Simulation summary

Compound; Symmetry; System; experiment; Theory; Result
rock-salt sodium bromide (NaBr); Fm-3m; -; linear thermal expansion coefficient 41.8 10⁻⁶/K (300 K), Grüneisen parameter 1.697 (rock salt, 298 K), heat capacity 52.3 J/(mol K) (B1, 298 K), standard entropy 86.8 J/(mol K) (298.15 K, evaluated compilation); PET-OMAD-S (machine-learned potential); "mean linear thermal expansion coefficient at 300 K 40.69 10⁻⁶/K; mean Grüneisen parameter at 300 K 1.658; heat capacity at constant pressure at 300 K 51.56 J/(mol K); entropy at 298.15 K 86.88 J/(mol K)"
ScTc; Pm-3m; -; -; a learned potential, harmonic, at constant volume, on a structure that the potential relaxed and DFT didn't; harmonic heat capacity at 298 K by a learned potential 47.2 J/(mol K)
rock-salt silver monobromide (AgBr); Fm-3m; P = 6 GPa; "AgBr (Fm-3m) at ambient pressure: linear thermal expansion coefficient 34.1 10⁻⁶/K (295 K, compiled room-temperature measurements), Grüneisen parameter 2.28 (derived from expansion, compressibility and heat capacity), heat capacity 52.4 J/(mol K) (298 K); AgBr (bromargyrite, Fm-3m) at ambient pressure: standard entropy 107.1 J/(mol K) (298 K)"; PET-OMAD-S (machine-learned potential); "mean linear thermal expansion coefficient at 300 K 14.23 10⁻⁶/K; mean Grüneisen parameter at 300 K 1.746; heat capacity at constant pressure at 300 K 49.94 J/(mol K); entropy at 298.15 K 96.90 J/(mol K)"
SrPdN; P42/mmc; -; -; PET-MAD, harmonic, on a structure that the potential relaxed and DFT didn't; "ratio of the lowest phonon gap's upper edge to its lower (1 if there is no gap) by a learned potential 1.09; zero-point energy by a learned potential 46.5 meV per atom; vibrational entropy at 298 K by a learned potential 88.8 J/(mol K)"
tetragonal Al1 K1 Mg1 P2; I-4m2; element: K; -; PBEsol, harmonic, at constant volume; harmonic heat capacity at 298 K by PBEsol 111.5 J/(mol K)
rhombohedral Al2 N1 P1; R3m; -; -; PET-OMAD-S (machine-learned potential); entropy at 298.15 K 69.00 J/(mol K)
TlBr; P63/mmc; temperature: 300; TlBr (Pm-3m): volume 31.52 Å³/atom (diffraction), standard entropy 28.8 cal/(mol K) (single crystal, 298 K); PET-OMAD, anharmonic (SCPH), at 300 K (on a structure that the potential relaxed and DFT didn't); "volume at 300 K by SCPH in a learned potential 36.36 Å³ per atom; vibrational entropy at 300 K by SCPH in a learned potential 123.0 J/(mol K)"
tetragonal C1 O4 Zr1; I41/amd; -; -; DFT-PBEsol; "heat capacity at constant pressure at 300 K 90.48 J/(mol K); entropy at 298.15 K 70.86 J/(mol K); long-wavelength refractive index (mean over directions) 2.136; birefringence (extraordinary less ordinary index) 0.161"